Computed values

Task: estimate the r2SCAN with HSE06 band edges result for YCu5 in contact with InGaAs2 (001) (remark: this method failed its lab check).
Answer: electron Schottky barrier -0.44 eV and hole Schottky barrier 0.95 eV

Q: What does GGA-PBEsol give for Sc5CoAg4(110) (P4/mmm, No. 123) (4.6 Å film)?
A: The WF is 3.47 eV.

Task: estimate the GGA-PBEsol result for Hf2NiAu (P4mm, No. 99) (on the lattice of Ti2NiAu).
Answer: ab-plane electron-phonon resistivity at 300 K 12.04 micro-ohm cm, e-ph resistivity at 300 K (I ∥ c) 13.80 micro-ohm cm, λ_ep 0.240 and conduction-electron mean free path at 300 K 10.37 nm

Q: What does r²SCAN give for CaMnSe2 (R-3m)?
A: The incompressibility is 61 GPa.

Q: What does HSE06 with spin-orbit coupling where it matters, at 300 K give for GdInO3 (P63cm) (carriers: electrons) (remark: without spin-orbit coupling)?
A: The electron density-of-states effective mass (HSE06) is 0.31 m₀.

Task: estimate the GGA-PBEsol result for Mo3CrC4 (Imm2).
Answer: cell volume per atom 9.7 Å^3/atom

Task: estimate the r2SCAN+rVV10 result for the 121Sb nuclear gamma resonance (NGR) spectrum of Ba2InSbO (P21/m, No. 11).
Answer: Sb IS vs. InSb 0.79 mm/s, Sb Mössbauer quadrupole coupling constant e²qQ 6.94 mm/s, electric field gradient V_zz at Sb -15.8 ×10²¹ V/m² and quadrupole asymmetry parameter for antimony 0.08

Task: estimate the HSE result for the (11-1) surface of Ag2InGaTe2Se2 (C2) (ending in Ag over Se, from the bulk band edges).
Answer: conduction band minimum below the vacuum level 4.56 eV

Task: estimate the r²SCAN result for PdCrO4 (Cmcm, No. 63).
Answer: calculated band gap 0.72 eV

Task: estimate the r²SCAN result for Ba2Ag4Sn5 (Immm).
Answer: spectral width of the indefinite-permittivity range 0.00 eV and interband ε_2 averaged over 800–2500 nm 39

Task: estimate the r²SCAN result for Al5O3N3 (Pmm2).
Answer: static dielectric constant ε_0 6.7

Task: estimate the HSE result for byströmite (MgSb2O6).
Answer: calculated smallest direct band-gap energy E_g,dir 3.30 eV, mass density 6.02 g/cm³ and energy relative to competing phases -141 meV/atom
Experiment gives it a band gap of 4.05 eV (powder, UV-vis diffuse reflectance) and a density of 5.99 g/cm³ (byströmite, calculated from X-ray cell).

Task: estimate the HSE result for the complex formed by a Si-for-Hf substitution and a Sr-for-Hf substitution in HfZrO4 (Pc, No. 7) (an ordered alloy) (remark: some electrons of Si_Hf(-2) may be the host's own).
Answer: pairing energy (> 0 is attractive) for Fermi level at the conduction band minimum -0.50 eV

Task: estimate the r2SCAN shifted to the HSE06 gap result for Cu2O3 (Fdd2).
Answer: refractive index n along [100] at λ = 589 nm 4.24, refractive index along the b axis at 589 nm 4.25 and refractive index along the c axis at 589 nm 3.75

Q: What does r2SCAN + spin-orbit coupling give for hole carriers in CaSb2F12 (P-1, No. 2) (remark: The holes are so heavy that they may hop rather than move in bands, which the calculation assumes)?
A: The Seebeck coefficient α for a doping density of 1e+18/cm³ at 300 K is 871 μV K⁻¹, the Seebeck coefficient α for a doping density of 1e+19/cm³ at 300 K is 672 μV K⁻¹, the Seebeck coefficient α for a doping density of 1e+20/cm³ at 300 K is 474 μV K⁻¹ and the Seebeck coefficient α for a doping density of 1e+21/cm³ at 300 K is 276 μV K⁻¹.

Q: What does HSE give for rhombohedral LaAlO3 (R-3c)?
A: The calculated band gap is 5.31 eV.
In the lab, it shows a band gap of 5.6 eV (single crystal, optical measurement).

Task: estimate the GGA-PBEsol result for the (10-10) surface of Mg2Pd3Sb (P-3m1) (3.9 Å film).
Answer: D(E) averaged from about 0.2 eV below to about 0.2 eV above E_F 0.597 states/eV per atom

Task: estimate the PET-OMAD-S (machine-learned potential) result for Zn3STe2 (Imm2, No. 44) (remark: without LO-TO splitting).
Answer: top zone-centre optical mode 301 cm^-1

Task: estimate the r2SCAN+rVV10 with HSE06 band edges result for TaIr3 (111) on ZnPdF6 (01-12) (remark: this method failed a lab check: a barrier's change between two metals on one substrate).
Answer: electron Schottky barrier 0.55 eV and hole Schottky barrier 3.35 eV

Q: What does r2SCAN + spin-orbit coupling give for LiYbBi (Pnma, No. 62) (remark: The undoped crystal's own electrons and holes change the coefficient by 10 μV/K or more up to 10²¹ per cm³ at 300 K, up to 10²¹ at 600 K and up to 10²¹ at 900 K, and the second set's often at heavier doping and lower temperature too. Those values, of which some even have their sign reversed, hang on the overlap, and on giving electrons and holes the same relaxation time. r2SCAN can close a real gap; The holes are so heavy that they may hop rather than move in bands, which the calculation assumes)?
A: The intrinsic Seebeck coefficient along the a axis at 300 K is -60 μV K⁻¹, the intrinsic Seebeck coefficient along the a axis at 600 K is -71 μV K⁻¹, the intrinsic Seebeck coefficient along the a axis at 900 K is -75 μV K⁻¹, the Seebeck coefficient along b at zero doping and T = 300 K is -83 μV K⁻¹, the Seebeck coefficient along b at zero doping and T = 600 K is -80 μV K⁻¹ and the Seebeck coefficient along b at zero doping and T = 900 K is -73 μV K⁻¹.

Q: What does r2SCAN, at 300 K with vibrations give for SrPrCoO4 (I4mm, No. 107)?
A: The vibrationally corrected r²SCAN volume at 300 K is 12.66 Å^3/atom.

Task: estimate the r2SCAN+rVV10 result for La6In2NF (Fm-3m, No. 225).
Answer: ε_2 at 0.5 eV excluding the intraband (Drude) term 45, ε_2 at 0.75 eV excluding the intraband (Drude) term 29, ε_2 at 1 eV excluding the intraband (Drude) term 27, ε_2 at 1.25 eV excluding the intraband (Drude) term 24, ε_2 at 1.5 eV excluding the intraband (Drude) term 27 and ε_2 at 2 eV excluding the intraband (Drude) term 18

Task: estimate the r2SCAN + spin-orbit coupling result for Bi2CuScS5 (Cmc21) (remark: The undoped crystal's own electrons and holes change the coefficient by 10 μV/K or more up to 10¹⁸ per cm³ at 600 K and up to 10¹⁹ at 900 K, and the second set's often at heavier doping and lower temperature too. Those values, of which some even have their sign reversed, hang on the gap, and on giving electrons and holes the same relaxation time. r2SCAN usually makes a gap too narrow).
Answer: Seebeck coefficient S (undoped, DOS scattering, 600 K) -401 μV K⁻¹ and Seebeck coefficient S (undoped, DOS scattering, 900 K) -239 μV K⁻¹

Task: estimate the r²SCAN result for Y3Ag3TeS8 (R-3m, No. 166).
Answer: first moment of the normalized silver partial phonon density of states 43 cm^-1, first moment of the normalized yttrium partial phonon density of states 135 cm^-1, first moment of the normalized tellurium partial phonon density of states 122 cm^-1 and first moment of the normalized sulfur partial phonon density of states 211 cm^-1